## Mg7Ag2In [P3m1, trigonal]
r2SCAN results
lightness in the CIE L*a*b* color space: 89
colour parameter a*: -2
colour coordinate b*: -3
chroma C*: 4

## C21H14N4 [P-1, triclinic]
r²SCAN+rVV10 results
hole mass 8° off the a-axis: 3.9 m_0
hole effective mass at 15° from the normal to the ac plane: 10 m_0

## AgZr4S8 [R-3m, rhombohedral]
r2SCAN results
Drude plasma frequency: 2.09 eV
rms band velocity at the Fermi level: 3.03 ×10⁵ m/s
ρλ: 35.7 ×10⁻¹⁶ Ω m²
minimum plasma energy ħω_p: 0.80 eV
ω_p,max: 2.49 eV
ρλ product along the best axis: 25.2 ×10⁻¹⁶ Ω m²

## BaRu4Sn6 [I-42m, tetragonal]
r2SCAN results
remark: metallic, and in good metals electrons carry most of the heat
B/G: 1.90
longitudinal wave speed c_L: 4.73 km/s
shear wave velocity: 2.63 km/s
average sound speed v_avg: 2.93 km/s
Debye temperature θ_D: 311 K
κ_min: 0.71 W/(m·K)

## La3NiRh2InSn2 [Amm2, orthorhombic]
r2SCAN results
⟨V_Bader⟩(La): 21.8 Å^3
⟨V_Bader⟩(Ni): 17.1 Å^3
⟨V_Bader⟩(Rh): 24.6 Å^3
⟨V_Bader⟩(In): 23.6 Å^3
⟨V_Bader⟩(Sn): 24.6 Å^3

## HfSnBr6 [P-31c], 119Sn Mössbauer spectrum
r²SCAN+rVV10 results
Sn IS vs. CaSnO3 or SnO2: 4.15 mm/s
quadrupole splitting (QS) at the Sn site: -0.11 mm/s
V_zz(Sn): 1.27 ×10²¹ V/m²
EFG asymmetry (Sn): 0.00

## Pb7SeBr12 [R-3, rhombohedral]
r²SCAN+rVV10 results
⟨V_Bader⟩(Pb): 25.2 Å^3
⟨V_Bader⟩(Se): 33.2 Å^3
⟨V_Bader⟩(Br): 41.6 Å^3

## Al4SbAs3 [P-43m, cubic], calculated at 300 K
r²SCAN+rVV10 results
50% thermal conductivity accumulation frequency: 62 1/cm
90% thermal conductivity accumulation frequency: 115 1/cm

## MgV5O12 [C2, monoclinic]
HSE06 results
V/N: 14 Å^3/atom

## stannic fluoride (SnF4) [C2/c, monoclinic], 1 GPa
rVV10 results
remark: without LO-TO splitting
maximum zone-center phonon frequency (no LO-TO splitting): 502 1/cm

## Ta4SeS11 [Pm, monoclinic]
r²SCAN+D3(BJ) results
V/N: 19 Å^3/atom

## AsPTe2S4 [P1, triclinic], 2/2 SL
PBEsol results
formation enthalpy: 0.0 eV per atom

## Cs7Au5O2 [Immm, orthorhombic]
r²SCAN + spin-orbit coupling results
remark: The undoped crystal's own electrons and holes change the coefficient by 10 μV/K or more up to 10¹⁹ per cm³ at 900 K, and the second set's often at heavier doping and lower temperature too. Those values, of which some even have their sign reversed, hang on the gap, and on giving electrons and holes the same relaxation time. r2SCAN usually makes a gap too narrow. HSE06 gives these bands a gap of 1.71 eV
intrinsic Seebeck coefficient at 600 K with DOS scattering: -803 μV/K
intrinsic Seebeck coefficient at 900 K with DOS scattering: -550 μV/K

## full-Heusler ScPd2Sn (111), terminated by Sc over Pd and, on the other side, terminated by Pd over Sn
r2SCAN results
average surface energy of the two slab faces: 1.42 J/m²
mean tensile surface stress τ (in-plane average): 1.5 N/m

## Rb2AuH3 [C2/c]
r2SCAN results
ΔE_hull: 42 meV atom⁻¹
energy of cohesion: 2.24 eV per atom
volumetric mass density: 4.48 g cm⁻³
formation energy E_f calculated with spin–orbit coupling (SOC): -0.254 eV per atom

## Sr3HgIn [Cmcm, orthorhombic]
r2SCAN results
lightness in the CIE L*a*b* color space: 81
colour parameter a*: 5
colour coordinate b*: 4
chroma C*: 6

## Ti2SnPtS8 [P2/m, monoclinic], -0.5% biaxial strain parallel to (001)
rev-vdW-DF2 results
DOS near E_F (about ±0.4 eV): 0.254 states/eV per atom
strain-induced change in total energy: 0.499 meV atom⁻¹
mean in-plane stress σ_∥ (positive = tensile): -0.695 GPa

## WZrS2Se2 [P3m1, trigonal]
mBEEF results
remark: doubtful: it includes the strain energy of another functional's geometry
formation enthalpy: -0.9 eV per atom

## Y3PdGa12 [P4/mmm]
r2SCAN results
reflectivity for light of wavelength 450 nm: 68 %
reflectivity for light of wavelength 550 nm: 68 %
reflectivity for light of wavelength 633 nm: 69 %
reflectivity for light of wavelength 650 nm: 69 %

## Na2CuNbS4 [P-42m, tetragonal]
HSE06 results
computed minimum direct band gap: 3.18 eV
computed band gap with SOC: 3.00 eV

## PbGa2O4 [Ama2, orthorhombic]
r2SCAN results
Fröhlich α (electrons): 4.66
electron polaron binding energy: 185 meV
mean polar LO phonon energy: 37 meV

## BaSr2CaSe4 [P2/m, monoclinic], uniaxial strain ∥ [100]: -3%
rev-vdW-DF2 results
lowest zone-centre optic mode frequency (negative when imaginary): 59.98 1/cm

## Mg4SSe3 [Pm-3m, cubic], uniaxial strain ∥ [110]: -0.8%
r2SCAN results
V/N: 20 Å^3/atom

## Ba2Pd3Si5 [Ibam, orthorhombic]
r2SCAN results
electronic DOS at the Fermi energy: 0.40 per eV per atom

## stannous telluride (SnTe) [Pnma, orthorhombic], +0.8% biaxial strain parallel to (100)
r²SCAN+rVV10 results
computed smallest valence-to-conduction band gap at the same k-point: 0.796 eV
expt.: unstrained SnTe (rock salt, Fm-3m): band gap = 0.18 eV

## Rb2Ge2O5 [C2/c, monoclinic]
HSE06 results
formation enthalpy: -1.8 eV per atom

## low quartz (silicon(IV) oxide), Na in an interstitial position (Na_i)
r²SCAN with HSE06 band edges results
remark: further charges may be stable
emission FWHM at room temperature for hole capture in charge state 0: 1.16 eV

## MgPbP2 [I-42d, tetragonal]
PBEsol results
V/N: 26 Å^3/atom

## Fe2AlSi [P4/mmm, tetragonal]
r2SCAN results
400–700 nm absorption cross section per volume of a sphere in water in the small-particle limit: 14 μm²/μm³
700–1350 nm absorption cross section per volume of a sphere in water in the small-particle limit: 9.3 μm²/μm³

## LaZrPd2 [P4/mmm, tetragonal]
r2SCAN results
K_0: 99 GPa

## Hg2SnSe4 [I-4, tetragonal]
r²SCAN+rVV10 results
B/G: 2.24
longitudinal wave speed c_L: 2.83 km/s
shear wave velocity: 1.50 km/s
average sound speed v_avg: 1.67 km/s
Debye temperature θ_D: 164 K
κ_min: 0.35 W/(m·K)

## Zr3C [R3, rhombohedral]
r2SCAN results
formation enthalpy: -0.5 eV per atom